Computed values

Crystal; Symmetry; observed; Functional; Volume per atom [A^3/atom]
alpha-zirconium; P63/mmc; volume 23.28 Å³/atom (diffraction); PW91; 23.3
K4In14Bi9; R3m; -; r2SCAN+rVV10; 35.7
AuS2I; P-1; -; r2SCAN+D4; 27.9
CaMoO3; Pnma; volume 11.84 Å³/atom (diffraction); PBE; 12.0
KNbC3N3; P-3m1; -; r2SCAN; 17.6
Lu8Te; P-62m; volume 28.74 Å³/atom (diffraction); r2SCAN; 28.4
aluminum orthoborate; Pna21; AlBO3 (R-3c): volume 7.91 Å³/atom (diffraction); HSE06; 9.9
V11Rb6O28; Cm; -; r2SCAN+U; 15.7
Sn3Mg8Ge; Pm-3m; -; PET-OMAD-S (machine-learned potential); 24.5
Ir7Mg; Fm-3m; -; r2SCAN; 14.2
La2SbCl2; R-3m; -; vdW-DF3-opt2; 31.2
Al3Pt; P-6m2; -; PET-OMAD-S (machine-learned potential); 15.6